First-principles data

HSE06@PBE predicts that a sheet of gamma-InSe in R3m, #160 (layer number N = 1) has a theoretical band gap of 2.29 eV. When InSe (gamma, layered, R3m) is measured, the optical gap is 1.9 eV (few layers, 2 layers, photoluminescence).
B3LYP predicts that Ga4As3P in P-43m (on the lattice of In4As3P) (remark: doubtful: the run may have ended in a false, metastable or unconverged electronic or spin state) has a theoretical band gap of 0.00 eV. Experimentally, Ga4As3P (alloy, F-43m) has a band gap of 1.72 eV (film, photoluminescence).
DFT-r2SCAN predicts that Sr3Ir4Ge4 in I-43m, #217 has a theoretical band gap of 0.00 eV.
DFT-r2SCAN gives Hf2Si2PSe in P4/nmm a theoretical band gap of 0.00 eV.
DD-r2SCANH predicts that ScAlCO in P3m1, #156 has a theoretical band gap of 2.31 eV.
DFT-r2SCAN predicts that TiTaNb2C4 in I-4m2, #119 has a theoretical band gap of 0.00 eV.
DFT-HSE06 gives RuPSe in P2_1/c, #14 a theoretical band gap of 0.82 eV.
r2SCAN+rVV10 predicts that Te2Br in Imm2, #44 has a theoretical band gap of 0.00 eV. Experiment gives Te2Br (phase not stated) a band gap of 0.6 eV (single crystal, electrical conductivity vs temperature).
DD-r2SCANH with spin-orbit coupling predicts that TlNi2S3 in R-3m, #166 has a theoretical band gap of 0.85 eV.
DFT-r2SCAN predicts that RaCoCrO4 in Cc, #9 has a theoretical band gap of 0.60 eV.
DFT-r2SCAN predicts that CsCoO2 in Cc, #9 has a theoretical band gap of 0.59 eV.
DFT-HSE06 predicts that InGaN2 in P3m1, #156 has a theoretical band gap of 1.09 eV. Experimentally, In0.5Ga0.5N (alloy, wurtzite, P63mc) has a band gap of 1.75 eV (film, 295 K, optical absorption).
r2SCAN+rVV10 gives colquiriite LiCaAlF6 a theoretical band gap of 8.80 eV. Experimentally, LiCaAlF6 (P-31c) has an optical gap of 11.07 eV (VUV absorption edge at 112 nm).
DFT-HSE06 predicts that In2PoSe2 in R3m, #160 has a theoretical band gap of 0.00 eV.
DFT-HSE06 gives InGaBN3 in Imm2 a theoretical band gap of 2.28 eV.
WC predicts that NaLi7Se4 in P-43m, #215 has a theoretical band gap of 2.92 eV.
DFT-HSE06 gives marcasite-type RuP2 in Pnnm a theoretical band gap of 1.20 eV. In the lab, it shows a band gap of 0.8 eV (298 K, handbook value).
LAK gives PbSi3C2Ge2 in Pm (at 20 GPa) a theoretical band gap of 0.00 eV.
GW (G0W0@PBE) gives zinc-blende BP in F-43m (+2% uniaxial strain along [111]) a theoretical band gap of 1.86 eV. When unstrained BP (adamantine, F-43m) is measured, the band gap is 2.0 eV (300 K).
GW (G0W0@PBE) predicts that InAlP2 in P3m1, #156 has a theoretical band gap of 2.15 eV. Experiment gives Al0.5In0.5P (alloy, F-43m) a smallest direct gap of 2.61 eV (film, 6e+17 carriers per cm³, p-type cladding layer in laser structure, photoreflectance).
HSE06@PBE gives Cd2MgS3 in P3m1 a theoretical band gap of 2.55 eV.
HSEsol gives 1T-SnS2 (biaxial ε∥ = -1%, (0001) plane) a theoretical band gap of 2.12 eV. In experiments on SnS2 (P-3m1), the band gap is 2.28 eV (single crystal, p-type, halogen-free vapor transport, 5% excess sulfur).
DFT-HSE06 predicts that BaHfF6 in R-3 has a theoretical band gap of 9.74 eV.
GW (G0W0@PBE) gives cubic Li2S (under +1.5% shear between [110] and [001]) a theoretical band gap of 4.97 eV.
DFT-r2SCAN gives Pd2BeSi in Fm-3m, #225 a theoretical band gap of 0.00 eV.
HSE06@PBE gives Mg3NF3 in Pm-3m, #221 (biaxial ε∥ = +2.4%, (111) plane) a theoretical band gap of 4.85 eV.
GW (G0W0@r2SCAN) predicts that Li5GaO4 in Pmmn, #59 (start: r²SCAN) has a theoretical band gap of 7.06 eV.
DFT-HSE06 predicts that RbNbB2O6 in Cc, #9 has a theoretical band gap of 5.20 eV.
DFT-r2SCAN gives Sc2Ni2Ge in Immm, #71 a theoretical band gap of 0.00 eV.
r2SCAN+U predicts that Rb7Fe2F11 in C2/m has a theoretical band gap of 2.71 eV.
r2SCAN+U gives TiCl3 in P-1, #2 a theoretical band gap of 1.79 eV.
DFT-HSE06 gives RbKNa2Te4 in P-6m2, #187 a theoretical band gap of 0.82 eV.